DFT results

sodium beryllium phosphate (NaBePO₄) (No. 82)
functional: r²SCAN
ρ_calc: 2.71 g/cm³
energy relative to competing phases: 11 meV atom⁻¹
cohesive energy per atom: 5.47 eV/atom
experimental value: NaBePO4 (beryllonite, P21/c): density 2.802 g/cm³ (calculated from X-ray cell)

antifluorite Rb2Se (Fm-3m)
functional: PBEsol
V/N: 41.8 A^3/atom
experimental value: volume 42.97 Å³/atom (diffraction)

B2 MgAg (Pm-3m)
functional: PBEsol
ρ_calc: 6.201 g/cm³
average nearest-neighbor distance: 2.843 angstrom
length of lattice vector a: 3.283 angstrom
⟨d⟩ from the Ag site to its 8 NNs: 2.843 angstrom
experimental value: density 6.013 g/cm³ (beta', single crystal, 350 K), a = 3.287 Å (CsCl type (B2))

GaB₂N₂P (No. 119), ε_biax = +1.2% in the (001) plane
functional: LDA
electron effective mass m*: 0.41 m_0

AlBN₂ (No. 160), ε_biax = -1.5% in the (0001) plane
functional: PBEsol
isotropic shear modulus μ (Hill approximation): 151.9 GPa
VRH Young's modulus: 386.1 GPa
C11: 511.6 GPa
C12: 185.2 GPa
C13: 106.1 GPa

InAl₂Sb₃ (No. 119)
functional: PBEsol
electron effective mass m*: 0.05 m_0

FeVTe₃ (No. 11)
functional: r²SCAN+rVV10
V/N: 26.0 A^3/atom

Ga₂Se₂S (No. 9)
functional: r²SCAN
V/N: 24.3 A^3/atom